Calculated properties

At the HSE06 + spin-orbit coupling level, the AlAs/AlGaAs (Al content 37.5%) heterojunction, coherently strained to (110)-oriented GaAs shows an electron barrier from AlAs into Al0.375Ga0.625As of 0.206 eV, a hole barrier from AlAs into Al0.375Ga0.625As of -0.364 eV, a calculated E_g(AlAs) of 1.97 eV and a calculated E_g(Al0.375Ga0.625As) of 1.81 eV. According to r2SCAN+rVV10, Mg(SCN)2·4H2O (P21/c, no. 14) has a c-axis hole mass m_h,c of 1.9 m_e, a hole mass along the b-axis of 6.3 m_e and an effective mass of holes normal to the (100) plane of 29 m_e. According to SOGGA11, Pd9Sc2Te (P4/mmm, no. 123) (remark: doubtful: it includes the strain energy of another functional's geometry) has a formation energy from the elements of -0.65 eV/atom. According to r2SCAN+U, SrCo3P4O14 (P21/c, no. 14) (remark: without LO-TO splitting) has a highest phonon wavenumber at q = 0 (without LO–TO splitting) of 1211 cm⁻¹. According to r2SCAN+rVV10, KSb (P21/c, no. 14) has an electron effective mass m* of 0.51 m_e. According to r2SCAN+DMFT at 600 K with a fixed double counting, paramagnetic, AlCrV (P-3m1, no. 164) (double counting: fixed, bands: r2scan, kelvin: 600) has a band gap of the paramagnetic state from DMFT of 0.0 eV, a DMFT persistent local moment of 1.62 μ_B and a DMFT instantaneous local magnetic moment of 2.57 μ_B. At the r2SCAN+U level, Co2(PO4)(OH) (Pnnm) shows a m_e* along c of 8.2 m_e. At the HSE06 level, fluoralforsite (barium fluoride phosphate) shows a calculated E_g of 7.00 eV. According to r2SCAN+rVV10, SnInAg2Se4 (Pmn21, no. 31) has an EFG V_zz (Ag) of 2.41 ×10²¹ V/m², an EFG asymmetry (Ag) of 0.54, an EFG V_zz (In) of -1.67 ×10²¹ V/m², an EFG asymmetry (In) of 0.93, an unsigned quadrupole coupling constant (QCC) of In of 31.1 MHz and a max. NQR freq. (In) of 4.80 MHz. According to r²SCAN, Ga6CdLiCa2 (P-4m2, no. 115) (2 + 2 superlattice) has a mean density of states in a window of roughly ±0.4 eV centred on E_F of 0.272 states/eV per atom. At the r2SCAN+SOC level, Ag incorporated on the Pt sublattice (Ag_Pt) in L12 InPt3 (1 in 24) shows a mean density of states in a window of roughly ±0.4 eV centred on E_F of 0.626 states/eV per atom. According to r²SCAN, LaAuZnGe2 (I-4m2) has a DOS at E_F of 0.25 per eV per atom. At the r2SCAN+rVV10 level, Pmc21 AlGaN2(100) [wurtzite (11-20)] on P4/nmm WO3(001) shows an interfacial work of separation of 0.91 J/m2, a shortest film–substrate distance of 1.84 Å and a dipole potential step across the interface of -0.27 eV. At the r²SCAN level, Bi5SbWO12 (P1) (+4.5% biaxial strain in the (010) plane) shows a lowest optical phonon frequency at Γ (imaginary shown as negative) of 52.95 cm⁻¹, an average electronic part of the relative permittivity of 5.371 and a zero-frequency electronic refractive index (directional average) of 2.318. According to r2SCAN + spin-orbit coupling, C10H9NO2Se (P-1, no. 2) has a spin splitting of the valence band of 0.00 meV, a linear spin-splitting coefficient for holes of 0.00 eV Å, a CB spin splitting of 0.00 meV and a spin-splitting coefficient α for conduction electrons of 0.00 eV Å. According to r2SCAN+U, CoSnP2O8 (P21/m, no. 11) has a size of the spin moment per cobalt atom with spin-orbit interaction included of 2.59 μ_B. At the r2SCAN shifted to the HSE06 gap level, PuSc2TlO8 (Cmmm, no. 65) shows a calculated absorption edge offset above E_g of 0.33 eV, a photon energy at which the direct absorption coefficient reaches 10 μm⁻¹ of 3.15 eV, a direct contribution to the absorption coefficient at 589 nm of 0.00 per μm and an ideal solar conversion efficiency of a 0.5 micron thick PV cell without phonon-assisted absorption of 6.0 %. According to r2SCAN+D4, Ni3CrMoO12S (P-1, no. 2) has an average volume per atom of 11.4 A^3/atom. According to r²SCAN, Nb4AmNaO12 (I4/mmm, no. 139) has an Am 6d orbital occupancy per atom of 1.0, a centroid of the occupied Am 6d PDOS (E_VBM = 0) of -4.38 eV, an Am 5f orbital occupancy per atom of 6.2, a centroid of the occupied Am 5f PDOS (E_VBM = 0) of -0.91 eV, a Nb 4d orbital occupancy per atom of 2.4 and a centroid of the occupied Nb 4d PDOS (E_VBM = 0) of -5.25 eV. According to r²SCAN, the (110) facet of GaCo4Sc5 (P4/mmm, no. 123) (4.4 Å film) has an avg. NN distance r_NN of 2.547 Å, a z_max − z_min of the slab's atomic positions of 2.630 Å and a shortest interatomic distance of 2.474 Å. According to r²SCAN, the (10-11) facet of Al3YC3 (P63/mmc, no. 194) (half a plane of Y termination above AlC) has an isotropic part of the surface stress tensor (positive for tension) of -0.8 N/m. According to r²SCAN, ordered Hf0.5Zr0.5GeO4 (I-4m2, no. 119) (at 300 K) has a force from third-order IFCs as % of that from second-order IFCs at classical thermal displacements of 13, a 100 × τ_4ph⁻¹/τ_total⁻¹ for heat-carrying modes of 4 and a coherence contribution to lattice thermal conductivity in percent of 4. According to r²SCAN, Zn3PtBa (Cmcm, no. 63) has a spectral width of the indefinite-permittivity range of 0.00 eV and an average interband ε₂ between 800 and 2500 nm of 36. At the PBE0 level, sphalerite (zinc sulfide) (remark: without LO-TO splitting) shows a highest phonon wavenumber at q = 0 (without LO–TO splitting) of 272 cm⁻¹. Measurements on ZnS (F-43m) find a highest zone-centre phonon of 276.9 cm⁻¹ (inelastic neutron scattering at room temperature). According to r²SCAN, K3NaTc2O8 (C2/m) has a shortest Tc–O bond length of 1.75 Å, a shortest Na–O bond length of 2.35 Å and a shortest K–O bond length of 2.54 Å. According to N12-SX, wurtzite beryllium telluride (P63mc, no. 186) (+2.4% biaxial strain in the (0001) plane) has a calculated E_g of 2.91 eV. When unstrained BeTe (zinc blende, F-43m) is measured, the band gap is 2.8 eV (300 K, indirect, optical reflection). According to LDA, the (210) facet of A15 IrMo3 has a specific surface energy of 3.27 J/m2. At the HSE06 level, Mg2Cd3Se4Te (Imm2) shows a lattice parameter a of 4.366 Å, a unit-cell parameter b of 4.367 Å, a lattice constant c of 30.61 Å, a ρ of 4.719 g/cm^3 and an avg. NN distance r_NN of 2.645 Å. According to r2SCAN+rVV10, AgIrBa2N (P4/mmm, no. 123) (remark: metallic, and in good metals electrons carry most of the heat) has a bulk-to-shear modulus ratio of 2.10, a longitudinal elastic wave velocity (v_l) of 3.80 km s⁻¹, a shear-wave speed c_s of 2.05 km s⁻¹, a mean sound speed of 2.29 km s⁻¹, a Debye temperature of 233 K and a κ_min of 0.52 W m-1 K-1. At the r²SCAN level, ZrAg2 (Cmcm) shows an EFG V_zz (Zr) of 3.78 ×10²¹ V/m², an EFG asymmetry (Zr) of 0.37, an unsigned quadrupole coupling constant (QCC) of Zr of 16.1 MHz, a max. NQR freq. (Zr) of 4.71 MHz, an EFG V_zz (Ag) of 1.70 ×10²¹ V/m² and an EFG asymmetry (Ag) of 0.53. At the PBEsol level, Zn3Ir3Mg2 (Amm2, no. 38) (remark: without LO-TO splitting) shows a highest phonon wavenumber at q = 0 (without LO–TO splitting) of 355 cm⁻¹. According to r2SCAN+rVV10 with HSE06 band edges, BaSrTi2O6 (110) [perovskite (100)] covered by BiI3 (01-12) has a hole barrier from BiI3 into BaSrTi2O6 of 1.72 eV.